Simulation summary

1. monoclinic TiLaO₃Se (space group C2/m, No. 12): GGA-PBE ρ_calc 5.01 g cm⁻³, formation energy with respect to competing phases 55 meV/atom, E_coh 6.38 eV/atom
2. BiTeI (space group P63mc), sheet, 4 layers: r2SCAN+D4 cleavage energy 0.2 J/m^2
3. orthorhombic Mg₃PoSe₂ (space group Imm2, No. 44): the RPA on the volume (on PBEsol's orbitals) V0 (RPA) 28.98 Å³ per atom
4. cubic BAs (space group F-43m): HSE06+D3 mean atomic volume 13 Å³ per atom; vs observed: volume 13.63 Å³/atom (diffraction)